Simulation summary

Compound, Symmetry, Case, experiment, Theory, Remark, E_f [eV per atom]
CsCl-type TiRu, -, -, formation enthalpy -154 kJ/mol (by calorimetry), DFT (LDA), -, -0.76
K4Fe3BO8, "Cc, monoclinic", -, -, r2SCAN+U, -, -1.89
Ti2W7N10, "P4/mbm, tetragonal", no spin, -, DFT-r2SCAN, -, -0.76
TlAgHfS3, "P2_1/m, monoclinic", -, -, DFT-r2SCAN, -, -1.06
LiCeZr2N4, "Cmcm, orthorhombic", -, -, DFT-r2SCAN, -, -1.71
Ca2CuN2, "I4/mmm, tetragonal", -, -, DFT-r2SCAN, -, -0.71
orthorhombic perovskite NdScO3, -, -, -, LAK, -, -3.79
SrAu2InAl, "P4/nmm, tetragonal", -, -, DFT-r2SCAN, -, -0.69
LiNd4AuO8, Cmmm, -, -, DFT-r2SCAN, -, -2.92
Al6As5Sb, P-4m2, -, -, DFT-PBEsol, -, -0.37
Cs2Sr3I8, C2/m, -, -, r2SCAN+rVV10, -, -1.87
U2Co3Si, P63/mmc, -, -, DFT-r2SCAN, -, -0.39
NaBa2CuO4, "P4/mmm, tetragonal", -, -, DFT-r2SCAN, -, -1.99
KAsTe2, R3m, -, -, PBEsol+D3(BJ), -, -0.44
ZnAlBS4, "I-4, tetragonal", -, -, r2SCAN+D4, doubtful: it includes the strain energy of another functional's geometry, -0.96
Rb3Na2AuSb2, "R-3m, rhombohedral", -, -, r2SCAN+rVV10, -, -0.58
ZrRuPdGa, I-4m2, -, -, DFT-r2SCAN, -, -0.67
Er2Cu2O5, Pna21, -, -, r2SCAN+U, -, -2.60
Nb6MoRu, "I4/mmm, tetragonal", -, -, DFT-r2SCAN, -, -0.17
HgGeS, Pmmn, -, -, DFT-PBEsol, -, -0.16
ordered CsLiS0.5Se0.5, "P4mm, tetragonal", -, -, DFT-HSE06, -, -1.28
KNaMoO2F4, "P4/nmm, tetragonal", -, -, DFT-r2SCAN, -, -2.60
ordered Cd0.2Zn0.8Se, "I-4m2, tetragonal", -, -, DFT-r2SCAN, -, -0.82
C4O2S4, "P2_1/c, monoclinic", -, -, r2SCAN+rVV10, -, -0.15
Sr2CaAl7, "P-4m2, tetragonal", -, -, OFR2, -, -0.21
CI3F3Si, "C2/m, monoclinic", -, -, rVV10, -, -1.16
Bi25TiO39, "P1, triclinic", -, -, r2SCAN+U, -, -1.44
Pt4Cu, I4/m, -, -, MACE-MPA-0 (machine-learned potential), -, -0.07
ScTi13N16, "P4/mmm, tetragonal", -, -, DFT-r2SCAN, -, -1.81
Ca2Rh12As7, "P-6, hexagonal", -, -, r2SCAN+rVV10, -, -0.71
Pt3Sn, P-6m2, -, "Pt3Sn (phase not stated): formation enthalpy -200 kJ/mol, or -0.52 eV/atom", DFT-r2SCAN, -, -0.34
SnMoSe5, "P3m1, trigonal", -, -, r2SCAN+rVV10, -, -0.22